Ba3SrSb2O9 [P-1] | DFT-r2SCAN | G-modulus 31.5 GPa | Young's modulus 85.1 GPa | ν 0.35 | theoretical density 5.99 g/cm3 | incompressibility K 93.8 GPa | universal elastic anisotropy index 1.4
TaW$_3$Mo$_4$ [#47] | AM05 | mean density of states in a window of roughly ±0.2 eV centred on E$_F$ 0.526 states/eV per atom
Mg$_3$Al$_{14}$O$_{24}$ [#8], Al-site Si ($\mathrm{Si_{Al}}$), 2a site, fractional coordinates 0.67, 0, 0.67, growth limit where the defect forms most readily | r²SCAN with HSE06 band edges | defect formation energy of the +1 charge state for E$_F$ at the valence band edge -3.27 eV | defect formation energy of the -1 charge state for E$_F$ at the valence band edge 7.77 eV
LaNiAg [#63] | DFT-r2SCAN | resistivity at 300 K with current parallel to a 36 μΩ-cm | b-axis resistivity at 300 K 51 μΩ-cm | c-axis resistivity at 300 K 34 μΩ-cm
La$_2$MgAl [#225] | DFT-r2SCAN | 5d-projected electron count per La site in the occupied bands 2.5 | occupied La 5d band centre relative to E$_F$ -1.38 eV | 4f-projected electron count per La site in the occupied bands 0.1 | occupied La 4f band centre relative to E$_F$ -0.80 eV | 3p-projected electron count per Al site in the occupied bands 2.3 | occupied Al 3p band centre relative to E$_F$ -1.27 eV
TiZrBi [#139] | DFT-HSE06 | mean density of states in a window of roughly ±0.2 eV centred on E$_F$ 0.761 states/eV per atom | C$_{11}$ 106.7 GPa | C$_{12}$ 80.72 GPa | C$_{13}$ 80.66 GPa | C$_{33}$ 208.3 GPa | C$_{44}$ -6.95 GPa
Y$_2$CuZn$_2$ [#71] | DFT-r2SCAN | yttrium 4d density of states at the Fermi energy per eV per yttrium atom 1.31 | copper 3d density of states at the Fermi energy per eV per copper atom 0.11 | zinc 3d density of states at the Fermi energy per eV per zinc atom 0.012
GeSb$_2$S$_2$Te$_2$ [#25] | PET-OMat-S (machine-learned potential) (remark: without LO-TO splitting) | ω$_{max}$(Γ) 333 cm⁻¹
cubic CuBr (110)/orthorhombic LaGaO$_3$ (100) | r²SCAN+rVV10 with HSE06 band edges | VBO (CuBr − LaGaO$_3$) 2.65 eV | CBO (CuBr − LaGaO$_3$) -0.667 eV
Ba$_2$AgAuZn [#11] | DFT-r2SCAN | product of resistivity and electron mean free path along the least favourable axis 49.7 ×10⁻¹⁶ Ω m²
ErSCl [#59], nanosheet, 1 monolayer | rVV10 | cleavage energy 0.30 J/m²
AuCuF$_6$ [#148] | DFT-PBEsol | lowest optical-branch frequency at the BZ center (negative for an imaginary mode) 71.36 cm⁻¹
NaO$_3$ (sodium ozonide) [#4] | AM05 | mean atomic volume 14.1 Å^3/atom; vs experiment: NaO3 (Imm2): volume 13.33 Å³/atom (diffraction)
HgZnI$_2$ [#67] | r²SCAN+rVV10 | electron band mass 0.37 m_e
NaSi2N3 [Cmc21] | r²SCAN+rVV10 | ΔE$_f$ -1.27 eV per atom
CoCuAs [P4/nmm] | DFT-r2SCAN | Drude plasma energy ħΩ_p 4.16 eV | rms band velocity at the Fermi level 3.74 ×10⁵ m/s | ρλ 11.6 ×10⁻¹⁶ Ω m² | ω$_p$,min 3.42 eV | maximum plasma frequency 4.48 eV | ρ × λ (best axis) 10.1 ×10⁻¹⁶ Ω m²
MgRhAl$_3$ [#62] | DFT-r2SCAN | mean atomic volume 17.0 Å^3/atom
rutile tin dioxide, Sn-site Zn ($\mathrm{Zn_{Sn}}$) | PBE0 | transition level ε(+/0) measured from the VBM 0.88 eV | transition level ε(0/−) measured from the VBM 1.38 eV | transition level ε(−/2−) measured from the VBM 1.62 eV
NiCdF$_6$ [#148], under uniaxial strain of +2% in the [0001] direction | MN12-SX | computed energy band gap 4.36 eV
film of α-Al (111) on rhombohedral Sr$_2$NI (10$\bar{1}$4) | r²SCAN+rVV10 with HSE06 band edges (remark: this method failed a lab check: a barrier's change between two metals on one substrate) | electron injection barrier 0.776 eV | hole injection barrier 2.02 eV
Y2Ir4GaSn3 [P-4m2] | DFT-r2SCAN | absorption cross section per unit volume of a small sphere in water from 400 to 700 nm 18 μm²/μm³ | absorption cross section per unit volume of a small sphere in water from 700 to 1350 nm 6.2 μm²/μm³
HfPdPtZn [I-4m2] | DFT-r2SCAN | absolute value of the nuclear quadrupole coupling constant of palladium 35.1 MHz | highest Pd NQR frequency 10.5 MHz
Pd(NO3)2 [P21/c], holes | r²SCAN+SOC | Seebeck coefficient at 300 K and a carrier concentration of 1e+18 cm⁻³ 743 μV K⁻¹ | Seebeck coefficient at 300 K and a carrier concentration of 1e+19 cm⁻³ 545 μV K⁻¹ | Seebeck coefficient at 300 K and a carrier concentration of 1e+20 cm⁻³ 346 μV K⁻¹ | Seebeck coefficient at 300 K and a carrier concentration of 1e+21 cm⁻³ 149 μV K⁻¹
Zn2SnSiAs3P [P1] | DFT-r2SCAN | lowest optical-branch frequency at the BZ center (negative for an imaginary mode) 77.13 cm⁻¹